By experiment, one obtains for Er3Al5O12 (garnet, Ia-3d, Z = 8) a unit cell volume of 1719 Å³. Measurements on As2Pd (Pa-3, Z = 4, diffraction) yield a unit cell volume of 214.4 Å³. By experiment, one obtains for MgCl2O8 (P21/c, Z = 2, 296 K, diffraction) a unit cell volume of 282.1 Å³. Measurements on PdTe2 (CdI2 type, P-3m1, Z = 1, 557 K) yield a unit cell volume of 73.4 Å³.